Calculated properties

* RuAl2 [I4/mmm]: r2SCAN meta-GGA isochoric heat capacity (50 K) 6.3 J/(mol K), isochoric heat capacity (100 K) 26.7 J/(mol K), isochoric heat capacity (200 K) 54.0 J/(mol K), isochoric heat capacity (298 K) 63.9 J/(mol K), isochoric heat capacity (600 K) 72.0 J/(mol K), isochoric heat capacity (1000 K) 73.8 J/(mol K); vs experiment: RuAl2 (orthorhombic TiSi2 type, Fddd): heat capacity = 62.01 J/(mol K) (ceramic, 300 K, laser flash)
* Mn2NiSi [F-43m]: r2SCAN meta-GGA energy above hull 124 meV/atom, cohesive energy 4.24 eV/atom, states at Fermi level 0.61 per eV per atom, unenhanced Sommerfeld coefficient 5.76 mJ/(mol K²), density 6.80 g/cm³
* Sr3Pd4In4 [I-43m]: r2SCAN meta-GGA energy above hull 55 meV/atom, cohesive energy 3.51 eV/atom, states at Fermi level 0.26 per eV per atom, unenhanced Sommerfeld coefficient 6.7 mJ/(mol K²), density 6.80 g/cm³
* VBO4 [P2/c]: harmonic phonons in HSE06 (as a correction to r2SCAN's) vibrational entropy at 298 K by HSE06 87.6 J/(mol K), harmonic heat capacity at 298 K by HSE06 90.0 J/(mol K), ratio of the lowest phonon gap's upper edge to its lower (1 if there is no gap) by HSE06 1.36, highest phonon at Γ without the LO shift by HSE06 1168 cm⁻¹, most imaginary phonon (negative, or 0 if there is none) by HSE06 0 cm⁻¹, lowest optical phonon at Γ (negative if imaginary) by HSE06 44 cm⁻¹
* chalcopyrite zinc silicon diarsenide (ZnSiAs2): r2SCAN meta-GGA vibrational entropy (50 K) 11.6 J/(mol K), vibrational entropy (100 K) 37.6 J/(mol K), vibrational entropy (200 K) 84.0 J/(mol K), vibrational entropy (298 K) 117.6 J/(mol K), vibrational entropy (600 K) 183.6 J/(mol K), vibrational entropy (1000 K) 233.6 J/(mol K); vs experiment: standard entropy = 133.9 J/(mol K)
* Zn3Ga5 [R-3m]: r2SCAN meta-GGA energy above hull 91 meV/atom, cohesive energy 2.24 eV/atom, states at Fermi level 0.27 per eV per atom, unenhanced Sommerfeld coefficient 5.04 mJ/(mol K²), density 6.78 g/cm³
* MoRh5Pt2 [Pbam]: r2SCAN meta-GGA energy above hull 43 meV/atom, cohesive energy 5.69 eV/atom, states at Fermi level 1.03 per eV per atom, unenhanced Sommerfeld coefficient 19.44 mJ/(mol K²), density 14.55 g/cm³, formation energy with spin-orbit coupling -0.167 eV/atom
* Ni6AlCu [C2/m]: PBEsol+DMFT electronic heat capacity coefficient γ 51.784 mJ/(mol K²)
* AlSiO3 [P-31m]: r2SCAN meta-GGA isochoric heat capacity (50 K) 2.5 J/(mol K), isochoric heat capacity (100 K) 15.5 J/(mol K), isochoric heat capacity (200 K) 51.0 J/(mol K), isochoric heat capacity (298 K) 76.5 J/(mol K), isochoric heat capacity (600 K) 108.0 J/(mol K), isochoric heat capacity (1000 K) 118.0 J/(mol K)
* Sc2ZrNi4Ge2Si2 [Immm]: r2SCAN meta-GGA energy above hull 70 meV/atom, cohesive energy 5.28 eV/atom, states at Fermi level 0.65 per eV per atom, unenhanced Sommerfeld coefficient 16.9 mJ/(mol K²), density 6.42 g/cm³
* NiRh2Cu [P4mm]: r2SCAN meta-GGA energy above hull 60 meV/atom, cohesive energy 4.80 eV/atom, states at Fermi level 1.05 per eV per atom, unenhanced Sommerfeld coefficient 9.88 mJ/(mol K²), density 10.91 g/cm³
* Mg2Au8Ga [Immm]: r2SCAN meta-GGA energy above hull 32 meV/atom, cohesive energy 3.37 eV/atom, states at Fermi level 0.26 per eV per atom, unenhanced Sommerfeld coefficient 6.7 mJ/(mol K²), density 14.48 g/cm³, formation energy with spin-orbit coupling -0.315 eV/atom
* Ca2MgAl [P4/mmm]: r2SCAN meta-GGA energy above hull 49 meV/atom, cohesive energy 2.52 eV/atom, states at Fermi level 0.51 per eV per atom, unenhanced Sommerfeld coefficient 4.76 mJ/(mol K²), density 1.96 g/cm³
* RhCu2Zn4 [I4/mmm]: PBEsol+DMFT electronic heat capacity coefficient γ 5.957 mJ/(mol K²)
* Ca2YHfBi4 [P2/m]: r2SCAN+rVV10 energy above hull 26 meV/atom, cohesive energy 4.02 eV/atom, states at Fermi level 0.28 per eV per atom, unenhanced Sommerfeld coefficient 5.20 mJ/(mol K²), density 7.97 g/cm³, formation energy with spin-orbit coupling -0.819 eV/atom
* hexagonal iron monogermanide (FeGe) [P6/mmm]: PBEsol+DMFT electronic heat capacity coefficient γ 39.44 mJ/(mol K²); vs experiment: FeGe (P213): Sommerfeld coefficient = 10.6 mJ/(mol K²) (at low temperatures, from the heat capacity, on single crystals)
* V7Ru [Im-3m]: r2SCAN meta-GGA energy above hull 15 meV/atom, cohesive energy 5.06 eV/atom, states at Fermi level 1.25 per eV per atom, unenhanced Sommerfeld coefficient 23.60 mJ/(mol K²), density 7.21 g/cm³
* Y12Zn6Sn [Im-3]: r2SCAN meta-GGA energy above hull 77 meV/atom, cohesive energy 3.54 eV/atom, states at Fermi level 0.58 per eV per atom, unenhanced Sommerfeld coefficient 26.0 mJ/(mol K²), density 5.19 g/cm³, formation energy with spin-orbit coupling -0.299 eV/atom
* Sr4Al5Ge6 [Cmc21]: r2SCAN meta-GGA energy above hull 79 meV/atom, cohesive energy 3.68 eV/atom, states at Fermi level 0.26 per eV per atom, unenhanced Sommerfeld coefficient 9.0 mJ/(mol K²), density 4.28 g/cm³
* CsCl-type potassium bromide (KBr): r2SCAN+rVV10 isochoric heat capacity (50 K) 29.0 J/(mol K), isochoric heat capacity (100 K) 42.8 J/(mol K), isochoric heat capacity (200 K) 48.0 J/(mol K), isochoric heat capacity (298 K) 49.0 J/(mol K), isochoric heat capacity (600 K) 49.6 J/(mol K), isochoric heat capacity (1000 K) 49.8 J/(mol K); vs experiment: KBr (Fm-3m): heat capacity = 51.8 J/(mol K) (273 K)
* La2Pd4Pt3 [Fmmm]: r2SCAN meta-GGA energy above hull 29 meV/atom, cohesive energy 5.42 eV/atom, states at Fermi level 0.43 per eV per atom, unenhanced Sommerfeld coefficient 9.18 mJ/(mol K²), density 12.57 g/cm³, formation energy with spin-orbit coupling -0.814 eV/atom
* Ca5Au2In [I4/mcm]: r2SCAN meta-GGA energy above hull 0.0 meV/atom, cohesive energy 3.12 eV/atom, states at Fermi level 0.54 per eV per atom, unenhanced Sommerfeld coefficient 10.16 mJ/(mol K²), density 5.01 g/cm³, formation energy with spin-orbit coupling -0.676 eV/atom
* MgPdCuGe [F-43m]: r2SCAN meta-GGA energy above hull 100 meV/atom, cohesive energy 3.69 eV/atom, states at Fermi level 0.27 per eV per atom, unenhanced Sommerfeld coefficient 2.56 mJ/(mol K²), density 7.57 g/cm³
* CoAuAgSn2(11-20) surface [P3m1], 8.7-Å-thick slab: PBEsol+DMFT electronic heat capacity coefficient γ 17.460 mJ/(mol K²)
* Ca2ZnAl3 [Cm]: r2SCAN meta-GGA energy above hull 13 meV/atom, cohesive energy 3.08 eV/atom, states at Fermi level 0.37 per eV per atom, unenhanced Sommerfeld coefficient 5.16 mJ/(mol K²), density 2.85 g/cm³
* K3Au3As2 [R-3m]: r2SCAN+rVV10 vibrational entropy (50 K) 79.2 J/(mol K), vibrational entropy (100 K) 173.6 J/(mol K), vibrational entropy (200 K) 296.0 J/(mol K), vibrational entropy (298 K) 372.8 J/(mol K), vibrational entropy (600 K) 509.6 J/(mol K), vibrational entropy (1000 K) 611.2 J/(mol K)
* Tb2Os3Si5 [P4/mnc]: r2SCAN meta-GGA (remark: 4f levels left out) energy above hull 0.0 meV/atom, states at Fermi level 0.26 per eV per atom, unenhanced Sommerfeld coefficient 6.1 mJ/(mol K²), density 10.51 g/cm³, formation energy with spin-orbit coupling -0.784 eV/atom
* Ti4IrAl [C2/m]: r2SCAN meta-GGA energy above hull 59 meV/atom, cohesive energy 5.43 eV/atom, states at Fermi level 0.64 per eV per atom, unenhanced Sommerfeld coefficient 9.12 mJ/(mol K²), density 7.16 g/cm³, formation energy with spin-orbit coupling -0.523 eV/atom
* Mo3S4 [P-1]: r2SCAN meta-GGA energy above hull 74 meV/atom, cohesive energy 4.86 eV/atom, states at Fermi level 0.27 per eV per atom, unenhanced Sommerfeld coefficient 4.41 mJ/(mol K²), density 6.07 g/cm³; vs experiment: Mo6S8 (Chevrel, R-3): Sommerfeld coefficient = 28 mJ/(mol K²) (heat capacity); Mo6S8 (R-3): density = 5.2 g/cm³ (X-ray density from lattice parameters)
* Sc5HfZr2 [Pbam]: r2SCAN meta-GGA energy above hull 85 meV/atom, cohesive energy 4.66 eV/atom, states at Fermi level 1.34 per eV per atom, unenhanced Sommerfeld coefficient 25.36 mJ/(mol K²), density 5.10 g/cm³, formation energy with spin-orbit coupling 0.071 eV/atom
* Ti3MoB4 [R-3m], on the lattice of Ti3CrB4: PBEsol+DMFT electronic heat capacity coefficient γ 6.584 mJ/(mol K²)
* Pd5BiSe2 [I4/mmm], isolated sheet, 3 monolayers: PBEsol+DMFT electronic heat capacity coefficient γ 10.048 mJ/(mol K²)